Calculations on CoAgRu6 [P2/m] with WC yield a calculated band gap Eg of 0.00 eV.
With r2SCAN with HSE06 band edges, we obtain for a substitutional N impurity at the O site in Ca2Ge7O16 [#117] (site 8i at 0.07 0.86 0.34) a PL FWHM (300 K, hole capture, initial charge -1) of 0.71 eV.
With r2SCAN+rVV10, we obtain for the YF3(010)–CuPd(110) interface (remark: this method failed a lab check: a work of adhesion's change between two substrates) an ideal work of separation of 0.47 J/m^2, a metal–substrate work of adhesion Wa (not exceeding 2σ_metal) of 0.47 J/m^2 and a contact angle of 139 °.
With r2SCAN+U, we obtain for the Cu3Mn2F12·12H2O (101) surface [#2] (FH2O termination above O, from the bulk band edges) a surface EA of 5.43 eV.
Calculations on Tl2Cd3PuF12 [#166] with r2SCAN+U yield an E_form of -2.67 eV atom⁻¹.
With r²SCAN, we obtain for Ba2RhTaO6 [#225] a shear modulus μ of 103 GPa, an elastic modulus of 259 GPa, a Poisson ratio (ν) of 0.26, a ρ_calc of 8.18 g/cm³, a bulk modulus −V(∂P/∂V) of 178 GPa and a universal anisotropy factor AU of 0.14.
Calculations on ordered Ba0.5Ca0.5AgSn [#44] with MACE-MPA-0 (machine-learned potential) yield a K0 of 36 GPa.
Calculations on Rb2PtCd [#63] with r²SCAN yield a ρ_calc of 5.86 g/cm³, a formation energy with respect to competing phases of 102 meV per atom, an E_coh per atom of 2.17 eV atom⁻¹ and a density of states at the Fermi level of 0.28 per eV per atom.
With r2SCAN+SOC, we obtain for In2AsN [#123] (at 8 GPa) an electronic density of states near the Fermi level (within about 0.2 eV) of 0.356 states/eV per atom and a mean Fermi speed of 5.369 10⁵ m/s.
With r²SCAN, we obtain for Yb2Cu2In [#127] a density of states at the Fermi level of 0.89 per eV per atom.
Calculations on CdCl2-type NiCl2 [R-3m] with revPBE (remark: it relaxed far from the starting structure) yield a Ni spin moment of 1.50 Bohr magnetons. Measurements on it find an ordered moment of 2.11 μB (for Ni).
With r2SCAN shifted to the HSE06 gap, we obtain for Dy4Si2O7S3 [#141] a refractive index n (λ → ∞) of 2.16, an ε∞ of 4.68, a n(589 nm) of 2.23, a static electronic birefringence of 0.004, an optical anisotropy Δn (589 nm) of 0.007 and a Vd of 23.
With r²SCAN, we obtain for SrZr3N3S2F [#38] a total magnetic moment per atom of 0.00 μB per atom.
Calculations on Sm4O4Se3 [#38] with r2SCAN + SOC yield a σ/τ (undoped, 900 K) of 0.00069 ×10¹⁸ per Ω m s.
With r²SCAN, we obtain for SrMg2ZnF8 [#65] a conduction-band density-of-states effective mass of 0.55 m₀, a NC (300 K) of 1e+19 cm⁻³, an energy separation between the two lowest conduction bands of 2.78 eV, a hole effective mass mp* of 6.0 m₀, a density-of-states mass md* for holes of 11 m₀ and a valence band effective density of states Nv at 300 K of 9.2e+20 cm⁻³.
Calculations on TmCrTeO6 [#163] with r2SCAN+U and HSE06 yield a wavenumber of the most intense infrared band of 477 cm-1, an infrared intensity IIR of the strongest IR-active phonon of 2241 km/mol, a total IR intensity of 6534 km/mol and a highest LO frequency of the IR-active modes of 750 cm-1.
With r²SCAN, we obtain for Y2Au15In2 [#166] an occupation n_5p per In atom of 2.3 and an occupied In 5p band centre relative to EF of -3.78 eV.
Calculations on Ag3CuIn4Te8 [P-4] with r2SCAN + SOC (remark: The undoped crystal's own electrons and holes change the coefficient by 10 μV/K or more up to 10¹⁸ per cm³ at 600 K and up to 10¹⁹ at 900 K, and the second set's often at heavier doping and lower temperature too. Those values, of which some even have their sign reversed, hang on the gap, and on giving electrons and holes the same relaxation time. r2SCAN usually makes a gap too narrow. HSE06 gives these bands a gap of 0.77 eV) yield an intrinsic a-axis conductivity normalised by the relaxation time τ at 300 K of 0.0013 ×10¹⁸ per Ω m s, an intrinsic a-axis conductivity normalised by the relaxation time τ at 600 K of 0.096 ×10¹⁸ per Ω m s, an intrinsic a-axis conductivity normalised by the relaxation time τ at 900 K of 0.48 ×10¹⁸ per Ω m s, an intrinsic electrical conductivity in the c direction divided by the relaxation time at 300 K of 0.0013 ×10¹⁸ per Ω m s, an intrinsic electrical conductivity in the c direction divided by the relaxation time at 600 K of 0.095 ×10¹⁸ per Ω m s and an intrinsic electrical conductivity in the c direction divided by the relaxation time at 900 K of 0.47 ×10¹⁸ per Ω m s.
With HSE, we obtain for Fe on Si's site in amorphous ZrSiO4 (remark: this method missed its lab check; a learned potential made the glass) a trap level σ over sites (vertical transition 0 → -1, energies from Ev) of 0.29 eV, a trap level σ over sites (vertical transition -1 → 0, energies from Ev) of 0.14 eV, a trap level σ over sites (vertical transition -1 → -2, energies from Ev) of 0.14 eV and a trap level σ over sites (vertical transition -2 → -1, energies from Ev) of 0.36 eV.
Calculations on yttrium disilicide [#191] with PET-MAD (a learned potential that was trained on r2SCAN), at its own relaxed structure and not DFT's yield a volume per atom of 19.2 Å^3/atom. As measured, YSi2 (P6/mmm) has a volume of 17.53 Å³/atom (diffraction).
Calculations on SrPtZnGa [R3m] with r²SCAN yield a 4d-projected local density of states at the Fermi level per eV per strontium atom of 0.43, a 5d-projected local density of states at the Fermi level per eV per platinum atom of 0.19, a 3d-projected local density of states at the Fermi level per eV per zinc atom of 0.009, a 4s-projected local density of states at the Fermi level per eV per gallium atom of 0.035 and a 4p-projected local density of states at the Fermi level per eV per gallium atom of 0.50.
Calculations on Sr5PoSe4 [#87] with r2SCAN+rVV10 yield an electron effective mass m* of 0.39 m₀.
With rVV10, we obtain for LaFe4Sb12 [#204] a total magnetic moment per atom of 0.06 μB per atom.
Calculations on BaPd3Si [#74] with r²SCAN yield an E_form of -0.71 eV atom⁻¹.
Calculations on LaY2Te3 [#164] with r2SCAN+rVV10 yield an Im ε_inter at ħω = 3 eV of 1.7 and an Im ε_inter at ħω = 5 eV of 9.4.
Calculations on Hf2Si on Si(110), with segregated P with r²SCAN yield an interfacial energy γ of 0.76 J/m^2.
With r²SCAN, we obtain for YAg7Zn5 [#44] a 4d-projected local density of states at the Fermi level per eV per yttrium atom of 1.22, a 4d-projected local density of states at the Fermi level per eV per silver atom of 0.047 and a 3d-projected local density of states at the Fermi level per eV per zinc atom of 0.008.
With r2SCAN+rVV10, we obtain for C10H18N2O2 [#2] a bandgap pressure coefficient αP of -53.0 meV/GPa, a calculated change in band gap per unit volumetric strain of 0.51 eV, a calculated slope of the minimum direct gap vs. ln(V/V0) of 1.00 eV and a bulk modulus −V(∂P/∂V) of 9.6 GPa.
Calculations on LaIrSn3 [#107] with GGA-PBEsol yield a C33 of 140.2 GPa, a C44 of 14.63 GPa, a Poisson's ratio (Voigt–Reuss–Hill average) of 0.364, an isotropic aggregate VP of 3.671 km s⁻¹, a transverse acoustic velocity vT in polycrystalline form of 1.695 km s⁻¹ and an elastic Debye temperature θD of 195.3 K.
Calculations on ordered Cu2Si0.5Ge0.5Te3 [#8] (-2.4% biaxial strain in the (100) plane) with AM05 yield an electronic density of states near the Fermi level (within about 0.4 eV) of 0.238 states/eV per atom.
Calculations on Cr2TaO6 [P-31m] with r2SCAN+U yield a mean Bader charge on chromium atoms of 1.99 e, a mean Bader charge on tantalum atoms of 3.07 e and a mean Bader charge on oxygen atoms of -1.17 e.
With r²SCAN, we obtain for Ca3Pd3Tl2Pb [#38] a density of states at the Fermi level of 0.41 per eV per atom.